| compound | space group | system | functional | result | measured |
|---|---|---|---|---|---|
| tetragonal FeCo<sub>2</sub>Ni | P4/mmm | - | r²SCAN | saturation magnetisation μ_0M_s 1.88 T; spin polarization at E<sub>F</sub> -64 % | - |
| orthorhombic Bi<sub>3</sub>MnO<sub>6</sub> | Cmc2<sub>1</sub> | - | HSE06 | computed smallest direct gap 1.92 eV; computed E<sub>g</sub>^SOC 1.86 eV | - |
| tetragonal Tl<sub>2</sub>GeCl<sub>5</sub>Br | I4mm | - | HSE06 | maximum zone-centre vibrational frequency of the computational cell 310.4 cm-1 | - |
| tetragonal CaZrV<sub>2</sub>O<sub>8</sub>(100) slab | I-4m2 | slab thickness = 7.0 Å | r2SCAN+D3(BJ)-ATM | surface electron affinity χ 4.59 eV | - |
| monoclinic Cr<sub>2</sub>PaNpO<sub>8</sub> | C2 | - | r2SCAN+U | enthalpy of formation -3.01 eV per atom | - |
| orthorhombic BaY<sub>2</sub>TiN<sub>4</sub> | Cmcm | - | r²SCAN | average Bader charge of Ba 1.39 e; average Bader charge of Y 1.99 e; average Bader charge of Ti 1.88 e; average Bader charge of N -1.82 e | - |
| MoIr5Al4 | P4/mmm | - | PBEsol+DMFT | largest paramagnetic-state d-shell local moment at long times 0.045 Bohr magnetons; highest instantaneous on-site magnetic moment of the d electrons 1.776 Bohr magnetons; m*/m<sub>band</sub> 1.039 | - |
| tetragonal Ti<sub>2</sub>VGe<sub>2</sub> | P4/mbm | - | r²SCAN | bulk modulus B 139 GPa | - |
| trigonal BaCd<sub>2</sub>P<sub>2</sub> | P-3m1 | - | r2SCAN+rVV10 | √⟨u²⟩ per Cartesian component for Ba at 0 K 0.038 Å; √⟨u²⟩ per Cartesian component for Cd at 0 K 0.043 Å; √⟨u²⟩ per Cartesian component for P at 0 K 0.051 Å | - |
| PbFeO(BO3) | Pnma | - | rev-vdW-DF2 | volume per atom 12.3 Å³ per atom | volume = 12.39 Å³/atom (293 K, diffraction) |
| D022 NbGa<sub>3</sub> | - | uniaxially strained by -0.8% along [001] | HSE06 | computed band gap 0.00 eV | - |
| monoclinic Ca<sub>3</sub>P<sub>3</sub>N<sub>7</sub> | P2/c | holes | HSE06 + spin-orbit coupling | thermoelectric power at 600 K and a carrier density of 1e+18 cm⁻³ 721 μV/K; thermoelectric power at 600 K and a carrier density of 1e+19 cm⁻³ 523 μV/K; thermoelectric power at 600 K and a carrier density of 1e+20 cm⁻³ 325 μV/K; thermoelectric power at 600 K and a carrier density of 1e+21 cm⁻³ 133 μV/K | - |